Computed values

Q: What does r²SCAN give for HfZrON2 (I4mm)?
A: The E_f is -2.39 eV/atom.

Task: estimate the r²SCAN result for the neutral point defect v_La in Ag4Al4La3 (Immm) (μ_La at the La-rich limit).
Answer: defect formation energy 3.29 eV

Q: What does r²SCAN give for LaP4Ru4Y (P4/mmm)?
A: The L* value is 72, the a* coordinate in CIELAB color space is -1, the colour coordinate b* is 0.00 and the CIELAB chroma C* is 1.

Q: What does r²SCAN give for Al2IrMn2Ni2Pt (P-4m2)?
A: The real part of the dielectric constant at a wavelength of 633 nm is -0.53 and the imaginary dielectric function ε2(633 nm) is 15.

Q: What does r²SCAN give for ClFYb (P4/nmm) (calculated at 300 K)?
A: The median vg (heat carriers, lowest-κ direction) is 1.5 km/s and the median τph (heat carriers, lowest-κ direction) is 12 ps.

Q: What does r²SCAN give for α-Ga2O3 (R-3c)?
A: The average linear thermal expansivity at T = 300 K is 7.0 10⁻⁶/K, the average linear CTE (300–1000 K) is 8.6 10⁻⁶/K, the fully quasi-harmonic thermal expansion coefficient at 300 K is 7.2 10⁻⁶/K, the mode-averaged Grüneisen parameter ⟨γ⟩ at T = 300 K is 1.51, the rate of pressure rise with temperature at constant volume at 300 K is 4.8 MPa/K and the ZPE-induced relative change in equilibrium volume is 0.78 % of volume.
In the lab, Ga2O3 (R-3c) shows a linear thermal expansion coefficient of 9.347 10⁻⁶/K (along c, 273 K, constant).

Task: estimate the r2SCAN+rVV10 with HSE06 band edges result for tetragonal Zn3P2 (001) on tetragonal Si3Ge (110) [diamond structure (100)].
Answer: valence band discontinuity ΔEv (positive if higher in Zn3P2) -0.19 eV and conduction band discontinuity ΔEc (positive if higher in Zn3P2) 0.16 eV

Q: What does r²SCAN give for Ag2Zn4Zr3 (P-3m1)?
A: The dNN(Zn–Zn) is 2.55 Å, the Ag–Zn nearest-neighbor distance is 2.70 Å and the Zr–Zn nearest-neighbor distance is 2.82 Å.

Task: estimate the HSE06 result for zinc manganite (Cm).
Answer: calculated minimum direct energy gap 2.23 eV
In experiments on ZnMn2O4 (spinel, I41/amd), the band gap is 1.7 eV (p-type).

Q: What does HSE06 + spin-orbit coupling give for CuLaP2Zn (P3m1)?
A: The intrinsic Saa(300 K) is 93 μV/K, the intrinsic Saa(600 K) is 22 μV/K, the intrinsic Saa(900 K) is 9 μV/K, the thermoelectric power of the undoped crystal parallel to the c axis at 300 K is -406 μV/K, the thermoelectric power of the undoped crystal parallel to the c axis at 600 K is -198 μV/K and the thermoelectric power of the undoped crystal parallel to the c axis at 900 K is -107 μV/K.

Task: estimate the PET-OMat-S (machine-learned potential) result for GeTiY (P4/nmm).
Answer: min. optical phonon freq. at Γ (imag. as negative) 105.8 cm^-1

Q: What does HSE06 give for barium hexafluoroantimonate (P-1)?
A: The calculated 1L band gap is 7.67 eV.

Q: What does r2SCAN+D3(BJ) give for the neutral point defect v_Se (next to 2 Ti and 1 Zr) in Se10Sn2TiZr2 (C2/m) (30-atom supercell, elemental reference states)?
A: The defect formation energy is 2.56 eV.

Task: estimate the HSE06 result for HgMg4Se2Te3 (R3m).
Answer: E_f -0.99 eV/atom

Q: What does r²SCAN give for AlCoMn2 (F-43m)?
A: The E_f is -0.29 eV/atom.

Task: estimate the HSEsol result for Cs2PbSb2Sn (Pm).
Answer: CsSnSb–CsPbSb mixing energy (P3m1 endmembers as reference) 1.044 meV atom⁻¹